compound	space group	system	functional	remark	result	experiment
Im-3m Li(100) on Fm-3m Co2FeAl(100), fit 4	-	-	r2SCAN+rVV10	-	work of separation 2.12 J/m²; shortest distance across 2.52 Å; contact potential -1.27 eV	-
trigonal RbScZnBr6	P312	-	GGA-PBEsol	without LO-TO splitting	top optical phonon 262 cm⁻¹	-
monoclinic Ca3Cu2Ga4	C2/m	-	r2SCAN meta-GGA	-	resistivity times mean free path along worst axis 33.1 ×10⁻¹⁶ Ω m²	-
C6Al2Cl10N2S4	P-1	at 1.5 GPa	r2SCAN+D4	-	volume 20.1 Å³ per atom	C6Al2Cl10N2S4 (P-1) at ambient pressure: volume = 22.63 Å³/atom (293 K, diffraction)
monoclinic Hf6C5O	C2/m	-	r2SCAN meta-GGA	-	net moment 0.00 μB per atom	-
triclinic SrCaYBiO6	P-1	-	r2SCAN meta-GGA	-	mean on site force constant (Sr) 123 N/m; mean on site force constant (Ca) 99 N/m; mean on site force constant (Y) 245 N/m; mean on site force constant (Bi) 484 N/m; mean on site force constant (O) 155 N/m	-
tetragonal Hf3ZrO8	I-42m	T/K = 300	r2SCAN meta-GGA	-	frequency below which heat is carried (50%) 187 cm-1; frequency below which heat is carried (90%) 506 cm-1	-
rhombohedral KTlO2(10-11)	R-3m	terminated by a half-occupied layer of K, with O beneath	r2SCAN meta-GGA	-	outer atoms move out from slab middle (K) 0.19 Å	-